Computed values

Within DFT-HSE06, Cs2CmBr6 [No. 164] is found to have a calculated E_g (one spin channel) of 5.43 eV.
A tantalum-for-niobium substitution in AlCoNb [No. 107] (1 in every 9 substituted) was studied in DFT-PBEsol, where its substitution energy equals 0.04 eV.
zinc chloride [No. 58] was studied in PBEsol+D3, where its V/N equals 19.6 Å^3/atom. Experiment gives ZnCl2 (P21/c) a volume of 25.33 Å³/atom (diffraction).
Within DFT-r2SCAN, VSrO3Cl [No. 62] (at a temperature of 600 K) is found to have a median mean free path of heat-carrying phonons of 1.4 nm, a median phonon group velocity (heat-carrying modes) of 2.9 km/s and a thermal-conductivity-weighted median phonon lifetime of 0.55 ps.